Computed values

compound	space group	functional	remark	result	experiment
Al2MgO4 spinel	-	AM05	-	shear modulus (isotropic average) 98.7 GPa; E_iso 252 GPa; aggregate Poisson's ratio 0.276; C11 263 GPa; C12 150 GPa; C13 150 GPa	shear modulus 108.5 GPa (cubic), Young's modulus 260 GPa (ceramic), Poisson's ratio 0.27 (294 K, impulse excitation of vibration), C11 291.3 GPa (cubic spinel, single crystal, 300 K, Brillouin light scattering), C12 155 GPa (single crystal)
hcp Mg	P6_3/mmc, hexagonal	MS2	-	shear modulus (isotropic average) 23.6 GPa; E_iso 59.1 GPa; aggregate Poisson's ratio 0.250; C11 76.4 GPa; C12 27.0 GPa; C13 21.9 GPa	shear modulus 16.2 GPa (polycrystal, drawn, annealed), Young's modulus 44 GPa (tensile), Poisson's ratio 0.29 (>99% pure), C11 59.5 GPa (hcp), C12 25.7 GPa (hexagonal, single crystal, 298 K, adiabatic), C13 21.7 GPa
TaGa3Ca3Si2O14	P321, trigonal	optB88-vdW	-	shear modulus (isotropic average) 37.1 GPa; E_iso 99.8 GPa; aggregate Poisson's ratio 0.346; C11 153 GPa; C12 75.2 GPa; C13 77.5 GPa	C11 152 GPa (langasite type, single crystal, 298 K, resonance-antiresonance), C12 75.2 GPa (impedance and pulse-echo), C13 77.6 GPa (296 K, at constant electric field)
BaV2O6·H2O	P2_12_12_1, orthorhombic	BLYP	it relaxed far from the starting structure	shear modulus (isotropic average) 13.5 GPa; E_iso 31.4 GPa; aggregate Poisson's ratio 0.164; C11 44.6 GPa; C12 9.4 GPa; C13 6.8 GPa	-
Pt	Fm-3m	RPBE	-	shear modulus (isotropic average) 47.1 GPa; E_iso 132 GPa; aggregate Poisson's ratio 0.404; C11 284 GPa; C12 204 GPa; C13 204 GPa	shear modulus 61 GPa (fcc, commercial purity), Young's modulus 169 GPa (polycrystal, 293 K, annealed at 700 °C, dynamic), Poisson's ratio 0.39 (298 K, annealed), C11 346.7 GPa (cubic, single crystal), C12 250.7 GPa (single crystal, 300 K)
LiF	Fm-3m	optB88-vdW	-	shear modulus (isotropic average) 53.3 GPa; E_iso 128 GPa; aggregate Poisson's ratio 0.204; C11 127 GPa; C12 44.9 GPa; C13 44.9 GPa	shear modulus 48.5 GPa, Young's modulus 116 GPa (cubic, polycrystal, 293 K, isotropic average from single-crystal data), Poisson's ratio 0.216 (isotropic average of measured elastic constants), C11 111 GPa (rock-salt, single crystal, 293 K), C12 46 GPa (293 K)
skutterudite Fe4CeP12	-	RPBE	-	shear modulus (isotropic average) 128 GPa; E_iso 299 GPa; aggregate Poisson's ratio 0.170; C11 332 GPa; C12 60.7 GPa; C13 60.7 GPa	-
chalcopyrite GaCuS2	-	revPBE+D3	-	shear modulus (isotropic average) 35.1 GPa; E_iso 92.9 GPa; aggregate Poisson's ratio 0.322; C11 115 GPa; C12 72.5 GPa; C13 73.5 GPa	-
CaB3O3(OH)5·4H2O	P2_1/c, monoclinic	optB86b-vdW	it relaxed far from the starting structure	shear modulus (isotropic average) 16.3 GPa; E_iso 42.3 GPa; aggregate Poisson's ratio 0.296; C11 63.7 GPa; C12 20.5 GPa; C13 20.3 GPa	-
galenobismutite (Bi2PbS4)	-	vdW-DF3-opt2	-	shear modulus (isotropic average) 26.8 GPa; E_iso 69.0 GPa; aggregate Poisson's ratio 0.285; C11 80.3 GPa; C12 35.7 GPa; C13 32.0 GPa	-
KTP-type RbTiO5P	-	r2SCAN+D4	-	shear modulus (isotropic average) 56.3 GPa; E_iso 140 GPa; aggregate Poisson's ratio 0.245; C11 170 GPa; C12 45.2 GPa; C13 50.7 GPa	-
rutile-type NiF2	-	DFT-LDA	-	shear modulus (isotropic average) 41.2 GPa; E_iso 113 GPa; aggregate Poisson's ratio 0.372; C11 165 GPa; C12 142 GPa; C13 120 GPa	shear modulus 45.9 GPa, Poisson's ratio 0.331 (rutile, 300 K, Hill average from single-crystal elastic constants, ultrasonic pulse), C11 145 GPa (300 K, ultrasonic pulse superposition), C12 110.4 GPa (300 K, ultrasonic pulse superposition), C13 90.9 GPa (300 K, ultrasonic pulse superposition)
inverse spinel In2MgS4	Imma, orthorhombic	B3LYP	-	shear modulus (isotropic average) 29.0 GPa; E_iso 76.1 GPa; aggregate Poisson's ratio 0.312	-
cubic spinel Ge3N4	-	BLYP	-	shear modulus (isotropic average) 147 GPa; E_iso 349 GPa; aggregate Poisson's ratio 0.186; C11 308 GPa; C12 124 GPa; C13 124 GPa	shear modulus 188 GPa (laser ultrasonics)
layered CoLiO2	R-3m, rhombohedral	DFT-LDA	-	shear modulus (isotropic average) 97.6 GPa; E_iso 247 GPa; aggregate Poisson's ratio 0.263; C11 396 GPa; C12 125 GPa; C13 84.0 GPa	shear modulus 80 GPa (pulse-echo ultrasound), Young's modulus 198 GPa (pulse-echo ultrasound), Poisson's ratio 0.24 (pulse-echo ultrasound)
CsCl-type TmCd	Pm-3m	rVV10	-	shear modulus (isotropic average) 27.0 GPa; E_iso 70.8 GPa; aggregate Poisson's ratio 0.311; C11 79.2 GPa; C12 53.8 GPa; C13 53.8 GPa	-